crystal	symmetry	case	method	remark	result	experiment
TiCaBr5	C2/c, monoclinic	-	vdW-DF2	-	largest local magnetic moment (spin contribution) 0.940 μ_B	-
AgCuGeS2Te	Cm, monoclinic	(010)-plane biaxial strain: +3%	PET-MAD-S 1.6 (machine-learned potential)	-	lowest q = 0 optical phonon frequency ν_opt (minus sign if imaginary) 40.44 cm⁻¹	-
ScLaSe3	Pnma, orthorhombic	-	r²SCAN+rVV10	-	volume per atom 25.6 Å³ per atom	-
C10H9NO2Se	P-1, triclinic	-	r²SCAN+rVV10	-	hull distance 203 meV per atom; cohesion energy 5.01 eV atom⁻¹; ρ 1.90 g/cm3	-
CsCl-type FeV	-	-	r2SCAN meta-GGA	doubtful	net magnetization 0.42 μ_B/atom	saturation moment per atom = 0.49 μB (CuZn type, 0 K, ordered state)
alpha-carbon tetrafluoride	-	at 6 GPa	HSE06+D3	-	unit cell dimension a 7.843 Å; b lattice parameter 3.848 Å; c-axis length 7.485 Å; ρ 2.941 g/cm3; average nearest-neighbour interatomic distance 1.321 Å; min. C–1NN distance 1.320 Å	CF4 (C2/c): a = 8.435, b = 4.32, c = 8.48 Å (diffraction, on the paper's own axes)
K2FeIO6	Fm-3m	-	HSE06 hybrid DFT	-	calculated band gap 2.32 eV	-
Mn2FeAl3	P4/mmm	-	r2SCAN meta-GGA	-	unscreened intraband plasma energy 3.80 eV; lowest plasmon frequency 18.05 eV; −Re(ε)/Im(ε) at a wavelength of 633 nm 0.08; percentage of solar radiation absorbed by an opaque slab 43 %; luminous transmittance T_lum for a 10 nm thin film 25 %; spectral width of the indefinite-permittivity range 0.00 eV	-
antimony selenoiodide	Pnma, orthorhombic	-	HSE06 hybrid DFT	-	calculated band gap 1.99 eV	band gap = 1.66 eV
La6SbS5	C2/m, monoclinic	-	r²SCAN+rVV10	-	La 5d partial density of states at the Fermi level per eV per La atom 0.69; La 4f partial density of states at the Fermi level per eV per La atom 0.16; Sb 5s partial density of states at the Fermi level per eV per Sb atom 0.002; Sb 5p partial density of states at the Fermi level per eV per Sb atom 0.13; S 3p partial density of states at the Fermi level per eV per S atom 0.053	-
GaZnSi2P4	C2, monoclinic	-	r²SCAN+rVV10	-	volume per atom 19.3 Å³ per atom	-
Sn3C	Imm2	-	DFT (PBEsol)	-	formation energy per atom 0.50 eV atom⁻¹	-
Ba2HgSe2F2	P-4m2	-	MS0	-	calculated band gap 1.57 eV	-
CAl4Cl6O	R3m, rhombohedral	-	DFT-LDA	-	formation energy per atom -1.02 eV atom⁻¹	-
InCuBr4	P-42c, tetragonal	-	r²SCAN+rVV10 shifted to the HSE06 gap	-	ordinary-ray index of refraction at a wavelength of 589 nm 2.06; RI at 589 nm (along c) 2.11	-
AlBi3S6	Cmc21, orthorhombic	-	r²SCAN+rVV10 and r²SCAN	signs depend on the cell's orientation	e15 -1.39 C/m²; e24 -0.85 C/m²; e31 -1.26 C/m²; e32 -1.33 C/m²; e33 0.58 C/m²	-
Zn2RuSc2	I4/mmm, tetragonal	-	r2SCAN meta-GGA	-	volume per atom 16.9 Å³ per atom	-
C17H8Br2F4O2	P-1, triclinic	-	r²SCAN+rVV10	-	hull distance 319 meV per atom; cohesion energy 5.21 eV atom⁻¹; ρ 2.14 g/cm3	-
cubic C(110)/tetragonal IrO2(100) interface, which rearranged	-	-	r²SCAN+rVV10	an idealized interface; this method failed its lab check	relaxed-ion inverse interface capacitance -1.1 m²/F; EOT increase with ions allowed to relax -0.4 Å	-
CuAuTiHf	P4mm, tetragonal	-	DFT (PBEsol)	-	lowest q = 0 optical phonon frequency ν_opt (minus sign if imaginary) 102.5 cm⁻¹; phonon-limited basal-plane resistivity at 300 K 15.19 μΩ·cm; phonon contribution to the c-axis resistivity at 300 K 22.64 μΩ·cm; λ 0.272; electronic MFP λ_e (T = 300 K) 7.446 nm	-
CuNi2Fe	Pmmm, orthorhombic	-	r2SCAN meta-GGA	-	V_zz(Cu) 1.04 ×10²¹ V/m²; EFG asymmetry parameter η at the Cu site 0.19; absolute value of the nuclear quadrupole coupling constant of copper 5.51 MHz; highest pure quadrupole resonance frequency of copper 2.77 MHz	-
Ag2CaBaAs2	P-3m1, trigonal	-	HSE06 hybrid DFT	-	calculated band gap 0.58 eV	-
1T-tantalum diselenide	-	-	r²SCAN+rVV10	-	mean Bader basin volume V_Bader of Ta 13.5 Å3; mean Bader basin volume V_Bader of Se 26.4 Å3	-
ZnCd4STe4	R3m, rhombohedral	-	PET-OMAD-S (machine-learned potential)	-	VRH shear modulus G 15.32 GPa; isotropic Young's modulus in the Voigt–Reuss–Hill (VRH) scheme 41.18 GPa; C11 67.69 GPa; C12 32.50 GPa; C13 29.79 GPa; C33 76.76 GPa	-